Calculated properties

When Cu2GaAlSe4 (I-4) is calculated with r2SCAN, the bulk modulus B is 71 GPa.
We ran r2SCAN on Ga2ZnBa5 (I4/mcm) and found that its bulk modulus B is 18 GPa.
When AlNi6Mn (P4/mmm) is calculated with r2SCAN, the bulk modulus B is 192 GPa.
When TbP5O14 (P21/c) is calculated with r2SCAN, the bulk modulus B is 64 GPa.
When PdVZr2N (P4/mmm) is calculated with r2SCAN, the bulk modulus B is 175 GPa.
We ran r2SCAN+U on CaAg2CrF8 (P2/m) and found that its bulk modulus B is 31 GPa.
We ran PBEsol on ordered Ga0.5In0.5S (R-3m) and found that its bulk modulus B is 60 GPa.
When Al5CuIrNb (P3m1) is calculated with PET-OMat-S (machine-learned potential), the bulk modulus B is 125 GPa.
When Pt8La2B (Amm2) is calculated with r2SCAN, the bulk modulus B is 178 GPa.
When Fe5Si3 (R-3m) is calculated with r2SCAN, the bulk modulus B is 256 GPa. Measurements on Fe5Si3 (P63/mcm) find a bulk modulus of 172 GPa (Synchrotron XRD to 96 GPa).
When ordered Hf0.875Zr0.125O2 (P-1) is calculated with r2SCAN, the bulk modulus B is 204 GPa.
When Ga2CoMgBa (P4/mmm) is calculated with r2SCAN, the bulk modulus B is 59 GPa.